* Co3(C2O4)(SeO3)2 (C2/m): PBEsol+DMFT at 600 K magnetic-ion contribution to the states at the poorer edge of the DMFT gap (0 if there is no gap or a wide band sets it) 4 %
* film of tetragonal AgInS2(110) on tetragonal ZnSnAs2(110): r²SCAN+rVV10 with dielectric-dependent hybrid r²SCAN band edges (remark: not checked against measurements) valence-band offset (film minus the substrate) -1.06 eV, conduction-band offset (film minus the substrate) 0.07 eV
* CaSnS2 (P2_1/m): HSE06 + SOC Seebeck coefficient at zero doping and T = 600 K 142 uV/K, Seebeck coefficient at zero doping and T = 900 K 109 uV/K
* Ti2Se9 (P-1), (1 0 -1) slab, top layer Se, then Se and Se: r²SCAN+rVV10 specific surface energy 0.17 J/m^2
* LaCuAsP (Imm2): r2SCAN Cu quadrupolar coupling constant CQ (absolute value) 6.34 MHz, highest NQR transition frequency for Cu 3.22 MHz, electric field gradient Vzz at As 23.7 ×10²¹ V/m², asymmetry parameter of the electric field gradient at As 0.59, As quadrupolar coupling constant CQ (absolute value) 178 MHz, highest NQR transition frequency for As 94.0 MHz
* Hf2RuPdSb2 (I-42d): r2SCAN mean force-constant self-term for Hf 181 N/m, mean force-constant self-term for Ru 223 N/m, mean force-constant self-term for Pd 160 N/m, mean force-constant self-term for Sb 176 N/m
* Ba2MgAs2 (Cmc2_1), V_As center, Wyckoff position 4a (0, 0.44, 0.8): DD-RSH-CAM transition level ε(2+/3+) measured from the VBM 0.14 eV, transition level ε(2+/3+) measured down from the CBM 1.45 eV, transition level ε(+/2+) measured from the VBM 0.80 eV, transition level ε(+/2+) measured down from the CBM 0.80 eV
* TlZnAsO4 (P2_1): r²SCAN + SOC r2SCAN-calculated gap including spin-orbit effects 3.64 eV
* Ti2Ru3PtAl2 (I-4m2): AM05 formation energy from the elements -0.87 eV/atom
* CaCu2O3 (Pmmn), Rh_Cu center, 25% Rh doping: r2SCAN DOS within ~0.4 eV of EF 0.390 states/eV per atom
* orthorhombic samarium manganite, calculated at 300 K: r²SCAN+U ω at 50% κph accumulation 66 cm⁻¹, ω at 90% κph accumulation 292 cm⁻¹
* Nb3InC (Cmcm): r2SCAN ρλ along the worst axis 27.1 ×10⁻¹⁶ Ω m²
* non-crystalline La22.2Zr14.8O63: r²SCAN+rVV10 (remark: a learned potential made the glass) density 6.00 g cm⁻³
* Sc8FeAl2 (C2/m): r2SCAN magnetic moment 0.03 μB per atom
* t-hafnium oxide, ε_biax = -1.2% in the (100) plane: SCAN+rVV10 V/N 10.7 Å^3/atom [measured: unstrained HfO2 (P21/c): volume 11.53 Å³/atom (diffraction)]
* Sc2MgS (R3m): r2SCAN Drude plasma energy ħΩ_p 2.76 eV, vF,rms 2.92 ×10⁵ m/s, bulk resistivity × electron mean free path 21.0 ×10⁻¹⁶ Ω m², plasma frequency along the direction where it is lowest 2.39 eV, maximum plasma frequency 2.94 eV, product of bulk resistivity and mean free path (ρ0λ) along the optimal axis 18.4 ×10⁻¹⁶ Ω m²
* spinel MgV2O4 (Fd-3m): PBEsol+DMFT (remark: not the ground state) maximum PM-phase persistent d-shell moment 1.912 μ_B, instantaneous d-shell moment (maximum over sites) 2.136 μ_B
* SrSi(BO3)2 (R-3): r2SCAN root-mean-square displacement of Sr along one axis at 298 K 0.082 Å, root-mean-square displacement of Si along one axis at 298 K 0.061 Å, root-mean-square displacement of B along one axis at 298 K 0.067 Å, root-mean-square displacement of O along one axis at 298 K 0.076 Å
* La3CoIn3Si2 (P-62m): r2SCAN B0 71 GPa
* Sr2CoWO6 (P-1), (01-2) surface, ending in O over O: r²SCAN+U magnetic moment within the atomic spheres of the uppermost Co atoms 2.46 μ_B
* Ti13Ni2 (P-1), Mo_Ti center (next to 3 Ni and 11 Ti), 7.69% Mo doping: r2SCAN DOS within ~0.4 eV of EF 1.149 states/eV per atom
* Ba2PtAgN (P4/mmm): r²SCAN+rVV10 Drude plasma energy ħΩ_p 3.61 eV, vF,rms 6.06 ×10⁵ m/s, bulk resistivity × electron mean free path 23.8 ×10⁻¹⁶ Ω m², plasma frequency along the direction where it is lowest 3.25 eV, maximum plasma frequency 4.24 eV, product of bulk resistivity and mean free path (ρ0λ) along the optimal axis 17.6 ×10⁻¹⁶ Ω m²
* Sr2CrTaO6 (Fm-3m): r²SCAN+U V/N 12.3 Å^3/atom
* Ba3Zn3Al (Cmcm): r2SCAN B0 24 GPa
* Cs3Er(AsO4)2 (P-3m1): r²SCAN shifted to the HSE06 gap long-wavelength index of refraction 1.71, electronic part of the relative permittivity (εel) 2.92, refractive index at a wavelength of 589 nm 1.73, optical birefringence (λ → ∞) 0.016, optical birefringence at 589 nm 0.017, Abbe number (νd) 55
* TiGe3 (I4/mmm): PET-OMAD-S (machine-learned potential) (remark: without LO-TO splitting) highest Γ-point phonon frequency 223 cm⁻¹
* Ti6Pd5Pt (Immm): r2SCAN B0 172 GPa
* tungsten diboride (WB2) (R-3m): r²SCAN+SOC formation energy from the elements -0.34 eV/atom
* Cu4Al3 (R-3): r2SCAN formation energy from the elements -0.21 eV/atom
* BaSr4Zn (P4/mmm), Al_Zn center, sublattice concentration 1/4: PBEsol (remark: doubtful) substitutional energy 0.06 eV
* Nowotny–Juza lithium zinc arsenide: HSE06 + SOC intrinsic thermopower at 900 K with a scattering rate proportional to the density of states -467 uV/K
* Mn3N4 (Pnma): r2SCAN formation energy from the elements -0.32 eV/atom